With r2SCAN+rVV10, we obtain for MnAlTe₄ (P2/m) an EFG tensor eigenvalue Vzz for Mn of 0.64 ×10²¹ V/m², an asymmetry parameter η of the Mn EFG tensor of 0.17, a Mn quadrupolar coupling constant CQ (absolute value) of 5.09 MHz, a highest Mn NQR frequency of 1.52 MHz, an EFG tensor eigenvalue Vzz for Al of -0.37 ×10²¹ V/m² and an asymmetry parameter η of the Al EFG tensor of 0.42. With r2SCAN meta-GGA, we obtain for Nb3Cu2N (P4132) a V/N of 13.6 A^3/atom. Calculations on NaHf₃Zr₆Al₆C₁₂Bi₂ (R3̄m) with r2SCAN meta-GGA yield a net magnetic moment μ of 0.00 μ_B/atom. With r2SCAN meta-GGA, we obtain for YCoGa₄ (Cmcm) an Y 4d PDOS per atom integrated over occupied states of 2.2, an yttrium 4d band centre (filled states only, Fermi level at zero) of -2.73 eV, a Co 3d PDOS per atom integrated over occupied states of 8.0, a cobalt 3d band centre (filled states only, Fermi level at zero) of -1.57 eV, a Ga 4s PDOS per atom integrated over occupied states of 1.1 and a gallium 4s band centre (filled states only, Fermi level at zero) of -6.51 eV. Calculations on Pd₂CuSn (Pmma) with r2SCAN meta-GGA yield an interband ε2 at 0.5 eV of 49, an interband ε2 at 0.75 eV of 38, an interband ε2 at 1 eV of 28, an interband ε2 at 1.25 eV of 25, an interband ε2 at 1.5 eV of 25 and an interband ε2 at 2 eV of 20. Calculations on lutetium tantalate (Cmc2₁) with DFT (PBEsol) yield a V/N of 13.0 A^3/atom. Experiment gives LuTaO4 (P2/c) a volume of 11.92 Å³/atom (diffraction). Calculations on Mg2Ir3Ga (R-3m) with HSE06 hybrid DFT yield a C33 of 292.4 GPa, a C44 of 59.09 GPa, a ν_VRH of 0.362, a speed of sound (longitudinal, polycrystalline) of 4.580 km s⁻¹, a S-wave velocity of the polycrystalline material of 2.132 km s⁻¹ and a θD^el of 283.4 K. Calculations on Ta₁₂WO₃₃ (C2) with r2SCAN meta-GGA yield an E_hull of 0.0 meV atom⁻¹, a cohesive energy Ec of 7.32 eV/atom, a ρ of 7.53 g/cc and an energy of formation including the spin-orbit interaction of -3.025 eV/atom. Calculations on SrTi4O8 (P-1) with GW (G0W0 from HSE06) yield a calculated minimum vertical gap between the valence and conduction bands of 2.29 eV, a calculated Eg^SOC of 2.20 eV, a quasiparticle weight at the valence band maximum of 0.73 and a quasiparticle residue at the bottom of the conduction band of 0.76. With r2SCAN meta-GGA, we obtain for Zr₃PdPt₂In₂Ga (Amm2) a nearest-neighbour Pd–Ga distance of 2.55 angstrom, a nearest-neighbour Pt–Ga distance of 2.67 angstrom, a nearest-neighbour Pd–In distance of 2.71 angstrom and a nearest-neighbour Zr–Pt distance of 2.80 angstrom. Calculations on HfV₂C₂ (R3̄m) with PET-OMAD-S (machine-learned potential) yield a ΔHf of -0.62 eV/atom. With HSE06 hybrid DFT, we obtain for KNa₂Cl₃ (P3̄m1) a calculated minimum vertical band gap of 6.366 eV.